Calculated properties

Formula & Space group & Case & Method & Remark & Result \\
\hline
wurtzite GaN & - & As hopping between interstitial positions, +3 charge state & RPA+ on HSE06's orbitals & this method missed its lab check & ΔE$_m$ for migration in the (0 0 1) plane 1.11 eV \\
1L SnSe$_2$ contacted by Cu(110) & - & - & r²SCAN+rVV10 & the sheet didn't stay whole & W$_{ad}$ (unrelaxed) 3.52 J m-2; height of the monolayer above the substrate surface 1.56 angstrom; contact work function 4.50 eV; sheet-induced vacuum level shift 0.844 eV \\
V$_5$FeRu$_6$ & Cmmm & 99Ru Mössbauer effect & r2SCAN meta-GGA & - & mean isomer shift δ with respect to metallic ruthenium 0.04 mm/s \\
MnPdPtCu & F$\bar{4}$3m & - & r2SCAN meta-GGA & - & C$_{11}$ 184 GPa; C$_{12}$ 167 GPa; C$_{44}$ 105 GPa \\
Sm2PuN4 & Pbam & - & r²SCAN shifted to the HSE06 gap & - & refractive index for 589 nm light polarised parallel to the a-axis 3.07; b-axis refractive index at 589 nm 3.15; n (E ∥ c, λ = 589 nm) 6.48 \\
Hf2Ni2AlBi & I-42d & - & r²SCAN shifted to the HSE06 gap with spin–orbit coupling & - & calculated blueshift of the absorption onset from the bandgap 0.38 eV; absorption threshold for vertical transitions at α = 10 μm⁻¹ 1.27 eV; α$_{direct}$ at λ = 589 nm 46 per μm; maximum theoretical PV efficiency for a 0.5-micrometer-thick absorber (direct absorption only) 10.1 % \\
Mg$_6$InGa$_5$ & Immm & - & r2SCAN meta-GGA & - & density of states at the Fermi level 0.33 per eV per atom \\
Sr$_2$CuFeO$_3$S & P4/nmm & - & r²SCAN shifted to the HSE06 gap & - & long-wavelength refractive index 2.23; high-frequency dielectric constant ε$_∞$ 4.98; refractive index n (λ = 589 nm) 2.34; Δn(λ → ∞) 0.088; birefringence (λ = 589 nm) 0.119; absorption threshold for vertical transitions at α = 1 μm⁻¹ 3.09 eV \\
C$_7$H$_6$N$_4$S & P$\bar{1}$ & - & r²SCAN+rVV10 & - & DOS effective mass m$_d$* of the conduction band 9.1 mₑ; effective density of states at the conduction band edge at 300 K 6.8e+20 per cm³; energy difference between the first and second conduction bands 0.03 eV; hole effective mass 5.4 mₑ; hole DOS effective mass 7.7 mₑ; 300 K effective density of valence-band states N$_V$ 5.4e+20 per cm³ \\
CuAlS$_2$(110) on As$_2$Te$_3$(201) & - & - & r²SCAN+rVV10 with HSE06 band edges & - & VBO (CuAlS$_2$ relative to As$_2$Te$_3$) -0.39 eV; CBO (CuAlS$_2$ relative to As$_2$Te$_3$) 2.08 eV \\
CsLaP4O12 & P21 & (10-2) surface, ending in half a plane of O over O, from the bulk band edges & HSE06 hybrid DFT & - & CBM depth below vacuum 2.29 eV \\
Pt2Al & Pmma & - & r2SCAN meta-GGA & - & mass per unit volume 15.80 g/cm³; energy relative to the most stable decomposition products -14 meV atom⁻¹; E$_{coh}$ per atom 5.89 eV per atom; N(E$_F$) 0.17 per eV per atom \\
BaZnOTe & P3m1 & - & HISS+SOC & without LO-TO splitting & highest optical phonon frequency at Γ 534 cm-1 \\
Cu$_2$SnF$_8$ & C2/m & - & r²SCAN and HSE06 & - & high-frequency dielectric constant ε$_∞$ 2.33; ε$_0$ − ε$_∞$ 4.44; real part of the refractive index 1.53; optical birefringence 0.060; electronic zero-frequency reflectivity R(0) 0.043; electronic polarizability α$_e$ 10.0 Å³ per formula unit \\
Ba24Zr3RuO31S & P4mm & - & r2SCAN meta-GGA & - & magnetic moment per atom 0.00 μ_B/atom \\
YTiSi$_2$O$_7$ & C2 & - & HSE06 hybrid DFT & - & cell length a 6.625 angstrom; lattice constant b 8.609 angstrom; unit cell dimension c 4.648 angstrom \\
ScZr$_2$In & I4/mmm & - & r2SCAN meta-GGA & - & density of states at the Fermi level 0.74 per eV per atom \\
VIrGe & F$\bar{4}$3m & - & r2SCAN meta-GGA & - & B$_0$ 205 GPa \\
Cs$_4$BaCaH$_8$ & Cmmm & - & an estimate of Ce³⁺'s light (r²SCAN+U ΔSCF and a learned potential's force constants) & - & estimated Ce³⁺ Stokes shift 0.35 eV; estimated spectral width of each of the two luminescence bands of trivalent cerium at 300 K 335 meV \\
CaTa$_2$O$_6$ & C2/m & - & r2SCAN meta-GGA & - & one-dimensional rms displacement of Ca atoms at 298 K 0.089 angstrom; one-dimensional rms displacement of Ta atoms at 298 K 0.062 angstrom; one-dimensional rms displacement of O atoms at 298 K 0.088 angstrom \\
Bi2OS2 & P4/nmm & - & r²SCAN shifted to the HSE06 gap with spin–orbit coupling & - & long-wavelength refractive index 4.12; high-frequency dielectric constant ε$_∞$ 17.0; refractive index n (λ = 589 nm) 4.25; Δn(λ → ∞) 1.439; birefringence (λ = 589 nm) 1.204; absorption threshold for vertical transitions at α = 1 μm⁻¹ 0.69 eV \\
La$_4$NBrCl$_4$ & C2/m & - & r²SCAN+rVV10 & - & bromine 4p occupation number per atom 5.3; occupied Br 4p band center relative to the Fermi level -5.20 eV; chlorine 3p occupation number per atom 5.3; occupied Cl 3p band center relative to the Fermi level -5.77 eV \\
K$_3$Au$_3$Tl$_2$ & Cmcm & - & r2SCAN meta-GGA & - & volume 30.2 Å^3/atom \\
Na$_2$TaBiO$_6$ & R3 & at 2 GPa & r2SCAN meta-GGA & without LO-TO splitting & highest optical phonon frequency at Γ 840 cm-1 \\